Simulation summary

| Crystal | Space group | Case | Functional | Result | experiment |
|---|---|---|---|---|---|
| hexagonal Br4GdH2Y | #187 | - | r2SCAN+rVV10 | energy above the ground-state hull 0.0 meV atom⁻¹; cohesion energy 4.15 eV atom⁻¹; D_calc 5.28 g cm⁻³ | - |
| monoclinic Br4LiTi | #10 | - | r2SCAN+U+rVV10 | volume per atom 25.7 Å³ per atom | - |
| Sc2TiNi3 | Immm | - | r2SCAN | second-order elastic constant C44 78.5 GPa; second-order elastic constant C55 26.0 GPa; second-order elastic constant C66 58.8 GPa | - |
| B20 ReSi | - | - | r2SCAN | volume per atom 13.5 Å³ per atom | volume = 13.61 Å³/atom (diffraction) |
| tetragonal Ga3RhTi4 | #123 | - | r2SCAN | optical absorption per unit volume of a small spherical particle in water between 400 and 700 nm 15 μm²/μm³; optical absorption per unit volume of a small spherical particle in water between 700 and 1350 nm 4.5 μm²/μm³ | - |
| monoclinic Ag3MnO4 | #15 | - | r2SCAN + spin-orbit coupling | magnetic polarization J (spin only) 0.20 T | - |
| tetragonal B4Co4Mg | #137 | - | r2SCAN | total magnetic moment per atom 0.00 μB/atom | - |
| orthorhombic Ag3Mg2Sr | #63 | - | r2SCAN | interband contribution to ε2 at 0.5 eV 91; interband contribution to ε2 at 0.75 eV 53; interband contribution to ε2 at 1 eV 43; interband contribution to ε2 at 1.25 eV 31; interband contribution to ε2 at 1.5 eV 19; interband contribution to ε2 at 2 eV 8.5 | - |
| tetragonal Li4S4Zr | #121 | - | WC | B0 24 GPa | - |
| monoclinic AgC4Mg3O12 | #5 | at a temperature of 600 K | r2SCAN | a-axis lattice thermal conductivity of a single 100 nm grain 1.9 W/(m K); phonon thermal conductivity in the b direction inside one 100 nm grain 1.8 W/(m K); c-axis lattice thermal conductivity of a single 100 nm grain 2.2 W/(m K) | - |
| monoclinic AgNb4P2S20 | #15 | - | r2SCAN+rVV10 | n(Ag 4d) per atom summed over filled states 9.8; Ag 4d-band center vs. EF (occupied states) -3.48 eV; n(Nb 4d) per atom summed over filled states 4.0; n(P 3p) per atom summed over filled states 2.8; n(S 3p) per atom summed over filled states 4.3; S 3p-band center vs. EF (occupied states) -3.76 eV | - |
| Zn3InSi | P3 | - | r2SCAN | formation energy from the elements 0.07 eV atom⁻¹ | - |